Simulation summary

MnCrF<sub>3</sub> [#221] by r2SCAN+U => volume 14 Å³ per atom
TaVMn [#74] by PBEsol => volume 14 Å³ per atom
Nb<sub>3</sub>VFe<sub>4</sub>Sb<sub>4</sub> [#215] by PET-OMAD-S (machine-learned potential) => volume 17 Å³ per atom
Lu<sub>2</sub>VPO<sub>8</sub> [#119] by LDA => volume 12 Å³ per atom
LiAlSn [#186] by r2SCAN => volume 21 Å³ per atom
LiBC [P63/mmc] by PBEsol => volume 8 Å³ per atom
Cs2SnAs2 [Ibam] by r2SCAN+rVV10 => volume 39 Å³ per atom; vs experiment: volume 39.40 Å³/atom (diffraction)
SnAl<sub>2</sub>C<sub>2</sub> [#164] by r2SCAN => volume 14 Å³ per atom
YOs2Si2 [I4/mmm] by PBEsol => volume 16 Å³ per atom
Tl<sub>2</sub>CuGaF<sub>6</sub> [#139], without spin polarization by r2SCAN+U => volume 15 Å³ per atom
B1 CdTe by RPBE => volume 30 Å³ per atom; vs experiment: CdTe (F-43m): volume 34.01 Å³/atom (diffraction)
FeSc<sub>2</sub>Te<sub>2</sub> [#122], without spin polarization by r2SCAN => volume 22 Å³ per atom
Na<sub>2</sub>BaAg<sub>2</sub>Se<sub>3</sub> [#99] by r2SCAN+rVV10 => volume 25 Å³ per atom
Cu<sub>2</sub>O [#224], +1.5% [001] uniaxial strain by PBE+D3 => volume 13 Å³ per atom; vs experiment: unstrained Cu2O (Pn-3m): volume 12.96 Å³/atom (diffraction)
Re<sub>3</sub>MnRu [#12] by r2SCAN => volume 14 Å³ per atom
TiMoC<sub>2</sub> [#194] by r2SCAN => volume 10 Å³ per atom